Calculated properties

| crystal | symmetry | system | functional | remark | result | experimental value |
|---|---|---|---|---|---|---|
| Al2Pt2La | P4/nmm, no. 129 | - | SevenNet-0 (machine-learned potential) | - | volume 19.7 Å³ per atom | - |
| WTa3O6 | R3, no. 146 | - | mBEEF | - | density of states within about 0.4 eV of the Fermi level 0.529 states/eV per atom | - |
| Al2BaTe4 | Cccm, no. 66 | - | vdW-DF2 | - | volume 39.7 Å³ per atom | Al2BaTe4 (P4/nbm): volume 34.77 Å³/atom (diffraction) |
| calcium tungstate | I41/a, no. 88 | O vacancy (V_O) | DFT-HSE06 | further charges may be stable | transition level above valence band (+2/+1) 2.51 eV; transition level below conduction band (+2/+1) 3.18 eV; transition level above valence band (+1/0) 3.62 eV; transition level below conduction band (+1/0) 2.06 eV | - |
| Au9Ag2Pt | P4/mmm, no. 123 | - | DFT-r2SCAN | - | permittivity at 633 nm (ε1) -9.9; permittivity at 633 nm (ε2) 8.2 | - |
| Cd5S5HCl | Pmn21, no. 31 | - | HSE06+D3 | - | energy of formation -0.74 eV per atom | - |
| AlPtLa2 | Amm2, no. 38 | - | DFT-r2SCAN | - | log moment slope with log volume 2.95; hydrostatic bulk modulus 63.0 GPa | - |
| W (110) on a La2SiO5 (−101) substrate | - | - | r2SCAN+rVV10 | this method failed a lab check: a work of adhesion's change between two substrates | work of separation 1.31 J/m²; work of adhesion (at most twice the metal's surface energy) 1.31 J/m²; contact angle 132 degrees | - |
| NaAlPO4F | C2/c, no. 15 | at 300 kelvin | DFT-r2SCAN | - | frequency below which heat is carried (50%) 133 cm-1; frequency below which heat is carried (90%) 413 cm-1 | - |
| zinc telluride | P63mc, no. 186 | Sb dopant on a Te site (Sb_Te), 2b site (1/3, 2/3, 0.47), under the growth conditions most favorable for the defect | r2SCAN+rVV10 with HSE06 band edges | - | formation energy with Fermi level in mid gap 0.09 eV | - |
| SmIrIn | P-62m | - | DFT-r2SCAN | - | colour CIELAB (L*) 75; colour CIELAB (a*) 2; colour CIELAB (b*) -6; colour CIELAB (C*) 6 | - |
| Pb2IrNaO6 | R3, no. 146 | - | DFT-r2SCAN | - | density of states within about 0.4 eV of the Fermi level 0.383 states/eV per atom | - |
| Al3Ga4ZnBa2 | P-4m2, no. 115 | - | DFT-r2SCAN | - | resistivity at 300 K (a) 24 μΩ cm; resistivity at 300 K (c) 56 μΩ cm | - |
| BiGa3Te6 | R3m | on the lattice of BiSb3Te6 | rVV10 | - | lowest optical phonon at the zone centre (negative if imaginary) -59.10 cm⁻¹ | - |
| Zn4S2SeTe | P-4m2, no. 115 | - | DFT-r2SCAN | doubtful | hole mass (harmonic mean over directions) 0.539 m_e | - |
| Zn2Pt2La | I4/mmm, no. 139 | - | DFT-r2SCAN | - | energy of formation -0.90 eV per atom | - |